Simulation summary

CsYCd2Br8 (C2/m); r2SCAN+rVV10; energy above hull 84 meV/atom; cohesive energy 3.16 eV/atom; density 4.23 g/cm³
K4P2Se6·4H2O (Cmce, no. 64); r2SCAN + SOC; r2SCAN gap with the coupling 2.35 eV
Rb4H2S (I41/amd); r2SCAN+rVV10; gap slope with pressure 90.4 meV/GPa; computed gap slope with log volume -1.38 eV; computed least direct gap slope with log volume -1.54 eV; hydrostatic bulk modulus 15.3 GPa
ScTbRb2Te4 (P2/m, no. 10), Tb antisite on the Rb site, on the 1e position, fractional coordinates 0.5, 0.5, 0; r2SCAN+rVV10 with HSE06 band edges; unpaired electrons outside 4f shells (charge +2) 0.00; unpaired electrons outside 4f shells (charge +1) 1; unpaired electrons outside 4f shells (charge 0) 2
ReI3 (C2/m, no. 12); HSE06 hybrid DFT; computed band gap 1.12 eV
In6AgBa (P4/mmm, no. 123); MS2 (remark: doubtful: it includes the strain energy of another functional's geometry); formation energy -0.30 eV/atom
Au5AgSi (P4/mmm, no. 123); r2SCAN meta-GGA; electrons per atom (filled shells, Ag 4d) 9.9; band centre from the Fermi level (filled shells, Ag 4d) -4.46 eV; electrons per atom (filled shells, Au 5d) 9.7; band centre from the Fermi level (filled shells, Au 5d) -4.79 eV; electrons per atom (filled shells, Si 3p) 3.1; band centre from the Fermi level (filled shells, Si 3p) -4.93 eV
BaSb2O6 (P-31m); r2SCAN meta-GGA; lattice constant a 5.322 Å; lattice constant c 5.802 Å; density 5.563 g/cm³; mean distance to the nearest neighbour 2.078 Å; mean distance from Sb to its 6 nearest neighbours 1.998 Å; vs observed: a = 5.304, c = 5.76 Å (lower of two quoted experimental values)
CaMgBiI (R-3m); r2SCAN+rVV10; energy above hull 13 meV/atom; cohesive energy 3.12 eV/atom; density 4.87 g/cm³; formation energy with spin-orbit coupling -1.092 eV/atom
Ge-I; r2SCAN+rVV10; computed band gap 0.45 eV
GaCr2C (P63/mmc, no. 194); MS2; lattice constant a 2.951 Å; lattice constant c 12.455 Å; vs observed: a = 2.898, c = 12.651 Å (Cr2AlC type)
BiAgF4 (P4/mmm, no. 123), F vacancy; DD-RSH-CAM; transition level above valence band (+1/-1) 5.12 eV; transition level below conduction band (+1/-1) 0.98 eV